- CuSi2P3 (Imm2): DFT-r2SCAN magnetic moment per atom 0.00 Bohr magnetons per atom
- SrIrPH (P-6m2): r2SCAN+rVV10 (remark: the magnetic order is undecided) magnetic moment per atom 0.00 Bohr magnetons per atom
- α-WC: DFT-PBEsol N(E) within ~0.2 eV of E_F 0.146 states/eV per atom, isotropic shear modulus μ (Hill approximation) 295.3 GPa, modulus of elasticity (Hill average) 714.5 GPa, C11 735.5 GPa, C12 247.0 GPa, C13 189.4 GPa [experiment: shear modulus 304 GPa (polycrystal, ultrasonic velocities to 14 GPa), Young's modulus 696 GPa (simple hexagonal), C11 720 GPa (single crystal), C12 254 GPa (single crystal, ultrasonic pulse-echo), C13 267 GPa (single crystal)]
- LiNdGeO4 (Pbcn): DFT-HSE06 ρ_calc 5.82 g/cm3, E_hull (compound itself excluded from the hull) -5 meV atom⁻¹
- FeGeOsO6 (P312): r2SCAN+U ρ_calc 7.45 g/cm3
- Y2TeO6 (P321): DFT-r2SCAN CBM effective mass 0.82 m_e
- Dy2O2Te (P-3m1): DFT-PBE formation energy per atom -2.88 eV atom⁻¹
- solid solution of 20 mol% MoS2 in WS2, Ta-doped at a level of 10^16.8 cm⁻³, grown under hydrogen (10^−4 bar, 800 °C, anion share 1) and thermally annealed at 675 °C: VASP (PBEsol with hybrid band edges) (remark: hydrogen from H2 or its compound with the anion, whichever gives it the lower chemical potential; in holes, at the solubility limit) log₁₀(doping limit/cm⁻³) 19.10